Q: What does DFT-r2SCAN give for SrB4S7 (Pmn2_1, No. 31)?
A: The volume per atom is 16.2 Å3/atom.

Q: What does r2SCAN+rVV10 give for LiNbO3-type SnMgO3?
A: The volume per atom is 11.0 Å3/atom.

Task: estimate the DFT-r2SCAN result for AgCu6Pt (P4/mmm, No. 123).
Answer: volume per atom 12.7 Å3/atom

Q: What does r2SCAN+rVV10 give for Mn2Zn3Sb4 (Cm)?
A: The volume per atom is 22.6 Å3/atom.

Task: estimate the MACE-MPA-0 (machine-learned potential) result for BiInO3 (P63/mmc).
Answer: volume per atom 15.6 Å3/atom
Experimentally, BiInO3 (Pna21) has a volume of 13.99 Å³/atom (diffraction).

Task: estimate the r2SCAN+rVV10 result for FeAlH3 (Cmcm).
Answer: volume per atom 7.2 Å3/atom

Q: What does r2SCAN+rVV10 give for MoMg3N4 (Pmn2_1, No. 31)?
A: The volume per atom is 12.7 Å3/atom.

Q: What does DFT-r2SCAN give for Ta4Pd (Fmmm)?
A: The volume per atom is 17.3 Å3/atom.

Q: What does DFT-r2SCAN give for β-BiF3?
A: The volume per atom is 13.9 Å3/atom.
As measured, BiF3 (Fm-3m) has a volume of 12.09 Å³/atom (295 K, diffraction).

Task: estimate the r2SCAN+rVV10 result for NbK2I2Br4 (C2/m, No. 12).
Answer: volume per atom 33.9 Å3/atom

Q: What does DFT-r2SCAN give for GaY3N2 (P6_3/mmc, No. 194)?
A: The volume per atom is 18.0 Å3/atom.

Q: What does vdW-DF3-opt1 give for Sn3Si2 (R-3m, No. 166)?
A: The volume per atom is 28.9 Å3/atom.

Task: estimate the mBEEF result for ZrO2 (P4_2/nmc, No. 137).
Answer: volume per atom 11.4 Å3/atom
In experiments on ZrO2 (P42/nmc), the volume is 11.13 Å³/atom (diffraction).

Q: What does DFT-r2SCAN give for Ti3Co2Ga (P4/mmm)?
A: The volume per atom is 14.1 Å3/atom.

Q: What does r2SCAN+rVV10 give for Ag2ZnSiS4 (I-42m)?
A: The volume per atom is 20.5 Å3/atom.

Q: What does DFT-PBEsol give for AuNi6Ag (P4/mmm, No. 123)?
A: The volume per atom is 12.0 Å3/atom.